Calculated properties

## Mg2HgZnS4 (magnesium mercury zinc sulfide) [I-42m], p-type carriers
HSE06 + SOC results
900 K Seebeck coefficient when doped to 1e+18 carriers per cubic centimeter: 778 μV K⁻¹
900 K Seebeck coefficient when doped to 1e+19 carriers per cubic centimeter: 579 μV K⁻¹
900 K Seebeck coefficient when doped to 1e+20 carriers per cubic centimeter: 382 μV K⁻¹
900 K Seebeck coefficient when doped to 1e+21 carriers per cubic centimeter: 194 μV K⁻¹

## amorphous Ta63Ga37 oxide
r²SCAN+rVV10 results
remark: a learned potential made the glass
mass density (ρ): 6.74 g/cc

## CaPdF4 (calcium palladium fluoride) [I4/mcm], at 300 K
DFT (r2SCAN) results
percentage ratio of third-order to harmonic forces under classical thermal sampling: 20
four-phonon percentage of the total scattering rate of heat-carrying phonons: 6
percentage contribution of tunneling to thermal conductivity: 7

## Sn5O(PO4)6 [R-3]
DFT (r2SCAN) results
E_above_hull: 58 meV atom⁻¹
atomization energy per atom: 5.11 eV per atom
calculated density: 3.66 g/cc
formation enthalpy with spin-orbit coupling: -2.115 eV per atom

## calcium silicon nitride (CaSiN2) [I-42d]
an estimate of Ce³⁺'s light (PBEsol ΔSCF and a learned potential's force constants) results
estimated Stokes shift of the Ce³⁺ emission: 0.20 eV
estimated FWHM of each of the two Ce³⁺ emission bands at 300 K: 181 meV

## Sc4PtIn3 intermetallic [P4/mmm]
DFT (r2SCAN) results
scandium 3d occupation number per atom: 1.8
centre of gravity of the occupied Sc 3d states with respect to the Fermi energy: -1.97 eV
platinum 5d occupation number per atom: 9.0
centre of gravity of the occupied Pt 5d states with respect to the Fermi energy: -4.04 eV
indium 5s occupation number per atom: 1.2
centre of gravity of the occupied In 5s states with respect to the Fermi energy: -5.92 eV

## Ti3V2Mo3 intermetallic [Immm]
DFT (r2SCAN) results
electronic DOS at the Fermi energy: 1.31 per eV per atom

## Th3AmO8 (thorium americium oxide) [R-3m]
DFT (r2SCAN) results
E_above_hull: 21 meV atom⁻¹
atomization energy per atom: 7.47 eV per atom
calculated density: 10.36 g/cc
formation enthalpy with spin-orbit coupling: -3.928 eV per atom

## YAu on InAlP2 (001)
r²SCAN with HSE06 band edges results
remark: this method failed its lab check
electron barrier height: 1.14 eV
hole barrier height: 1.09 eV

## orthorhombic perovskite yttrium orthoscandate(001), 5.4 Å film
HSE12 results
theoretical band gap E_g: 5.1 eV
experimental value: YScO3 (phase not stated): band gap 5.8 eV (film, co-sputtered on Ge)

## CaAl4Ti5N10 (calcium aluminum titanium nitride) [P3m1], spin-orbit: if heavy
r²SCAN with the coupling to phonons results
linear specific heat coefficient γ_el (r2SCAN, incl. any SOC correction): 24.11 mJ/(mol K²)

## Ru [R-3m]
DFT (r2SCAN) results
interband part of Im ε(ω) at a photon energy of 0.5 eV: 136
interband part of Im ε(ω) at a photon energy of 0.75 eV: 70
interband part of Im ε(ω) at a photon energy of 1 eV: 67
interband part of Im ε(ω) at a photon energy of 1.25 eV: 54
interband part of Im ε(ω) at a photon energy of 1.5 eV: 55
interband part of Im ε(ω) at a photon energy of 2 eV: 60